DFT results

formula	space group	case	observed	method	result
Al3NP2	#44	-	-	DFT-PBEsol	frequency of the lowest Γ-point optical mode (negative values denote imaginary frequencies) 137.0 cm-1; mean linear expansion coefficient α at 300 K 3.809 ppm/K; Grüneisen coefficient at a temperature of 300 K 0.639; molar heat capacity at constant pressure and 300 K 116.46 J/(mol K); entropy S at T = 298.15 K 108.42 J/(mol K)
L12 Zn3Ti	-	-	-	DFT-PBEsol	frequency of the lowest Γ-point optical mode (negative values denote imaginary frequencies) 147.2 cm-1; mean linear expansion coefficient α at 300 K 13.65 ppm/K; Grüneisen coefficient at a temperature of 300 K 1.719; molar heat capacity at constant pressure and 300 K 98.20 J/(mol K); entropy S at T = 298.15 K 133.08 J/(mol K)
AgCu3 intermetallic	#47	-	-	DFT-PBEsol	frequency of the lowest Γ-point optical mode (negative values denote imaginary frequencies) 110.4 cm-1; mean linear expansion coefficient α at 300 K 15.05 ppm/K; Grüneisen coefficient at a temperature of 300 K 2.149; molar heat capacity at constant pressure and 300 K 98.56 J/(mol K); entropy S at T = 298.15 K 139.64 J/(mol K)
SrCaAuBi intermetallic	#216	-	-	DFT-PBEsol	frequency of the lowest Γ-point optical mode (negative values denote imaginary frequencies) 38.04 cm-1; mean linear expansion coefficient α at 300 K 22.84 ppm/K; Grüneisen coefficient at a temperature of 300 K 2.086; molar heat capacity at constant pressure and 300 K 102.12 J/(mol K); entropy S at T = 298.15 K 205.12 J/(mol K)
SiSn	#24	-	-	PET-OMAD-S (machine-learned potential)	frequency of the lowest Γ-point optical mode (negative values denote imaginary frequencies) 53.96 cm-1; mean linear expansion coefficient α at 300 K 3.365 ppm/K; Grüneisen coefficient at a temperature of 300 K 0.419; molar heat capacity at constant pressure and 300 K 45.06 J/(mol K); entropy S at T = 298.15 K 65.92 J/(mol K)
Nb3Au intermetallic	#123	-	-	DFT-PBEsol	frequency of the lowest Γ-point optical mode (negative values denote imaginary frequencies) 117.0 cm-1; mean linear expansion coefficient α at 300 K 7.837 ppm/K; Grüneisen coefficient at a temperature of 300 K 1.926; molar heat capacity at constant pressure and 300 K 99.04 J/(mol K); entropy S at T = 298.15 K 148.48 J/(mol K)
La3SnO (lanthanum tin oxide)	#221	-	-	DFT (r2SCAN)	frequency of the lowest Γ-point optical mode (negative values denote imaginary frequencies) 97.02 cm-1; mean linear expansion coefficient α at 300 K 12.87 ppm/K; Grüneisen coefficient at a temperature of 300 K 1.857; molar heat capacity at constant pressure and 300 K 124.30 J/(mol K); entropy S at T = 298.15 K 208.55 J/(mol K)
Sc6Sn2N (scandium tin nitride)	#225	-	-	DFT-PBEsol	frequency of the lowest Γ-point optical mode (negative values denote imaginary frequencies) 104.3 cm-1; mean linear expansion coefficient α at 300 K 10.86 ppm/K; Grüneisen coefficient at a temperature of 300 K 1.415; molar heat capacity at constant pressure and 300 K 214.92 J/(mol K); entropy S at T = 298.15 K 277.56 J/(mol K)
Mo2IrNi	P4/mmm	-	-	PET-OMAD-S (machine-learned potential)	frequency of the lowest Γ-point optical mode (negative values denote imaginary frequencies) 139.4 cm-1; mean linear expansion coefficient α at 300 K 6.591 ppm/K; Grüneisen coefficient at a temperature of 300 K 1.878; molar heat capacity at constant pressure and 300 K 95.16 J/(mol K); entropy S at T = 298.15 K 126.04 J/(mol K)
SnPbSi6 (tin lead silicide)	#111	-	-	PET-OMAD-S (machine-learned potential)	frequency of the lowest Γ-point optical mode (negative values denote imaginary frequencies) 46.72 cm-1; mean linear expansion coefficient α at 300 K 6.104 ppm/K; Grüneisen coefficient at a temperature of 300 K 0.830; molar heat capacity at constant pressure and 300 K 173.76 J/(mol K); entropy S at T = 298.15 K 226.00 J/(mol K)
GaP (gallium phosphide)	#136	-	GaP (F-43m): linear thermal expansion coefficient = 4.7 10⁻⁶/K (298 K), Grüneisen parameter = 0.76 (high-temperature value, thermal expansion); GaP (zincblende, F-43m): heat capacity = 43.903 J/(mol K) (300 K), standard entropy = 54.89 J/(mol K) (298 K)	DFT-PBEsol	frequency of the lowest Γ-point optical mode (negative values denote imaginary frequencies) 18.47 cm-1; mean linear expansion coefficient α at 300 K 4.482 ppm/K; Grüneisen coefficient at a temperature of 300 K 0.602; molar heat capacity at constant pressure and 300 K 43.98 J/(mol K); entropy S at T = 298.15 K 54.02 J/(mol K)
geikielite (TiMgO3)	#148	-	linear thermal expansion coefficient = 9.2 10⁻⁶/K (313 to 673 K, commercial dielectric ceramic grade), heat capacity = 91.88 J/(mol K) (298 K), standard entropy = 74.56 J/(mol K) (298.15 K, low-temperature calorimetry)	DFT-PBEsol	frequency of the lowest Γ-point optical mode (negative values denote imaginary frequencies) 223.5 cm-1; mean linear expansion coefficient α at 300 K 8.052 ppm/K; Grüneisen coefficient at a temperature of 300 K 1.389; molar heat capacity at constant pressure and 300 K 92.90 J/(mol K); entropy S at T = 298.15 K 75.10 J/(mol K)
CdHg2S3 (cadmium mercury sulfide)	#119	-	-	PET-OMAD-S (machine-learned potential)	frequency of the lowest Γ-point optical mode (negative values denote imaginary frequencies) 24.24 cm-1; mean linear expansion coefficient α at 300 K 2.268 ppm/K; Grüneisen coefficient at a temperature of 300 K 0.261; molar heat capacity at constant pressure and 300 K 140.52 J/(mol K); entropy S at T = 298.15 K 252.12 J/(mol K)
ThCr2Si2-type Ru2BaAs2	#139	-	heat capacity = 120 J/(mol K) (polycrystal, 295 K, PPMS calorimetry)	DFT-PBEsol	frequency of the lowest Γ-point optical mode (negative values denote imaginary frequencies) 80.80 cm-1; mean linear expansion coefficient α at 300 K 10.06 ppm/K; Grüneisen coefficient at a temperature of 300 K 1.277; molar heat capacity at constant pressure and 300 K 119.45 J/(mol K); entropy S at T = 298.15 K 174.95 J/(mol K)
Y2O2Te	#139	-	-	DFT-PBEsol	frequency of the lowest Γ-point optical mode (negative values denote imaginary frequencies) 72.35 cm-1; mean linear expansion coefficient α at 300 K 12.24 ppm/K; linear thermal expansion coefficient perpendicular to the c axis at 300 K 11.46 ppm/K; c-axis coefficient of thermal expansion (CTE) at 300 K 13.78 ppm/K; Grüneisen coefficient at a temperature of 300 K 1.641; molar heat capacity at constant pressure and 300 K 108.35 J/(mol K)
TiSiO4	#65	-	-	DFT-PBEsol	frequency of the lowest Γ-point optical mode (negative values denote imaginary frequencies) 86.84 cm-1; mean linear expansion coefficient α at 300 K 5.795 ppm/K; Grüneisen coefficient at a temperature of 300 K 1.437; molar heat capacity at constant pressure and 300 K 101.34 J/(mol K); entropy S at T = 298.15 K 76.08 J/(mol K)
monoclinic HfO2	#14	at 4 GPa	HfO2 (P21/c) at ambient pressure: heat capacity = 60.3 J/(mol K) (298.15 K, evaluated compilation); HfO2 (monoclinic, P21/c) at ambient pressure: linear thermal expansion coefficient = 6.5 10⁻⁶/K (273 to 673 K), standard entropy = 59.4 J/(mol K) (298 K)	DFT (r2SCAN)	frequency of the lowest Γ-point optical mode (negative values denote imaginary frequencies) 135.2 cm-1; mean linear expansion coefficient α at 300 K 5.155 ppm/K; Grüneisen coefficient at a temperature of 300 K 1.016; molar heat capacity at constant pressure and 300 K 55.62 J/(mol K); entropy S at T = 298.15 K 52.86 J/(mol K)
SrIn2H2 (strontium indium hydride)	#164	-	-	DFT-PBEsol	frequency of the lowest Γ-point optical mode (negative values denote imaginary frequencies) 83.59 cm-1; mean linear expansion coefficient α at 300 K 24.57 ppm/K; Grüneisen coefficient at a temperature of 300 K 1.594; molar heat capacity at constant pressure and 300 K 98.40 J/(mol K); entropy S at T = 298.15 K 150.85 J/(mol K)
MgTe (magnesium telluride)	#160	-	MgTe (phase not stated): standard entropy = 74.48 J/(mol K) (298.15 K)	DFT-PBEsol	frequency of the lowest Γ-point optical mode (negative values denote imaginary frequencies) 33.18 cm-1; mean linear expansion coefficient α at 300 K 4.122 ppm/K; Grüneisen coefficient at a temperature of 300 K 0.386; molar heat capacity at constant pressure and 300 K 47.06 J/(mol K); entropy S at T = 298.15 K 77.24 J/(mol K)
Ba2ZrTiO6 (barium zirconium titanium oxide)	#225	-	-	DFT-PBEsol	frequency of the lowest Γ-point optical mode (negative values denote imaginary frequencies) 112.1 cm-1; mean linear expansion coefficient α at 300 K 8.897 ppm/K; Grüneisen coefficient at a temperature of 300 K 1.807; molar heat capacity at constant pressure and 300 K 209.6 J/(mol K); entropy S at T = 298.15 K 232.7 J/(mol K)
Rb2NaRhF6 (rubidium sodium rhodium fluoride)	#225	-	-	PET-OMAD-S (machine-learned potential)	frequency of the lowest Γ-point optical mode (negative values denote imaginary frequencies) 62.42 cm-1; mean linear expansion coefficient α at 300 K 30.14 ppm/K; Grüneisen coefficient at a temperature of 300 K 1.628; molar heat capacity at constant pressure and 300 K 230.2 J/(mol K); entropy S at T = 298.15 K 312.3 J/(mol K)
CoAl2 intermetallic	#139	-	-	DFT (r2SCAN)	frequency of the lowest Γ-point optical mode (negative values denote imaginary frequencies) 243.8 cm-1; mean linear expansion coefficient α at 300 K 10.23 ppm/K; Grüneisen coefficient at a temperature of 300 K 1.679; molar heat capacity at constant pressure and 300 K 66.54 J/(mol K); entropy S at T = 298.15 K 68.19 J/(mol K)
HfPtSi (hafnium platinum silicide)	#216	-	-	DFT-PBEsol	frequency of the lowest Γ-point optical mode (negative values denote imaginary frequencies) 184.6 cm-1; mean linear expansion coefficient α at 300 K 6.157 ppm/K; Grüneisen coefficient at a temperature of 300 K 1.567; molar heat capacity at constant pressure and 300 K 69.81 J/(mol K); entropy S at T = 298.15 K 94.05 J/(mol K); average ε∞ 15.31
GaAsO4	Cmmm	-	GaAsO4 (P3121): heat capacity = 118.26 J/(mol K) (298 K)	DFT (r2SCAN)	frequency of the lowest Γ-point optical mode (negative values denote imaginary frequencies) 142.0 cm-1; mean linear expansion coefficient α at 300 K 6.748 ppm/K; Grüneisen coefficient at a temperature of 300 K 1.407; molar heat capacity at constant pressure and 300 K 103.92 J/(mol K); entropy S at T = 298.15 K 87.06 J/(mol K)
HfSnO4	P21/m	-	-	DFT (r2SCAN)	frequency of the lowest Γ-point optical mode (negative values denote imaginary frequencies) 75.96 cm-1; mean linear expansion coefficient α at 300 K 8.549 ppm/K; Grüneisen coefficient at a temperature of 300 K 1.540; molar heat capacity at constant pressure and 300 K 113.34 J/(mol K); entropy S at T = 298.15 K 114.24 J/(mol K)
Bi2O2Se	I4/mmm	at 5 GPa	Bi2O2Se (I4/mmm) at ambient pressure: linear thermal expansion coefficient = 28.2 10⁻⁶/K (along c, 298 to 398 K, X-ray diffraction)	DFT-PBEsol	frequency of the lowest Γ-point optical mode (negative values denote imaginary frequencies) 74.60 cm-1; mean linear expansion coefficient α at 300 K 11.40 ppm/K; linear thermal expansion coefficient perpendicular to the c axis at 300 K 10.66 ppm/K; c-axis coefficient of thermal expansion (CTE) at 300 K 12.88 ppm/K; Grüneisen coefficient at a temperature of 300 K 1.774; molar heat capacity at constant pressure and 300 K 112.80 J/(mol K)
Hg2AgAlTe4 (mercury silver aluminum telluride)	#121	-	-	DFT-PBEsol	frequency of the lowest Γ-point optical mode (negative values denote imaginary frequencies) 25.49 cm-1; mean linear expansion coefficient α at 300 K 4.973 ppm/K; Grüneisen coefficient at a temperature of 300 K 0.548; molar heat capacity at constant pressure and 300 K 193.04 J/(mol K); entropy S at T = 298.15 K 379.76 J/(mol K)
GaAl2As3 (gallium aluminum arsenide)	#71	-	-	DFT-PBEsol	frequency of the lowest Γ-point optical mode (negative values denote imaginary frequencies) 72.59 cm-1; mean linear expansion coefficient α at 300 K 16.47 ppm/K; Grüneisen coefficient at a temperature of 300 K 1.950; molar heat capacity at constant pressure and 300 K 148.74 J/(mol K); entropy S at T = 298.15 K 227.10 J/(mol K)
HfZr3N (hafnium zirconium nitride)	#221	-	-	PET-OMAD-S (machine-learned potential)	frequency of the lowest Γ-point optical mode (negative values denote imaginary frequencies) 129.3 cm-1; mean linear expansion coefficient α at 300 K 6.894 ppm/K; Grüneisen coefficient at a temperature of 300 K 1.348; molar heat capacity at constant pressure and 300 K 112.75 J/(mol K); entropy S at T = 298.15 K 159.85 J/(mol K)
Pb2GeSi7	#44	-	-	DFT-PBEsol	frequency of the lowest Γ-point optical mode (negative values denote imaginary frequencies) 30.79 cm-1; mean linear expansion coefficient α at 300 K 2.052 ppm/K; Grüneisen coefficient at a temperature of 300 K 0.281; molar heat capacity at constant pressure and 300 K 217.5 J/(mol K); entropy S at T = 298.15 K 295.4 J/(mol K)
CaMgTe2 (calcium magnesium telluride)	#166	-	-	PET-OMAD-S (machine-learned potential)	frequency of the lowest Γ-point optical mode (negative values denote imaginary frequencies) 83.26 cm-1; mean linear expansion coefficient α at 300 K 13.59 ppm/K; linear thermal expansion coefficient perpendicular to the c axis at 300 K 3.423 ppm/K; c-axis coefficient of thermal expansion (CTE) at 300 K 33.92 ppm/K; Grüneisen coefficient at a temperature of 300 K 1.337; molar heat capacity at constant pressure and 300 K 97.72 J/(mol K)
Ta3Ru	Pm-3n	-	-	PET-OMAD-S (machine-learned potential)	frequency of the lowest Γ-point optical mode (negative values denote imaginary frequencies) 98.22 cm-1; mean linear expansion coefficient α at 300 K 5.452 ppm/K; Grüneisen coefficient at a temperature of 300 K 1.518; molar heat capacity at constant pressure and 300 K 96.60 J/(mol K); entropy S at T = 298.15 K 146.64 J/(mol K)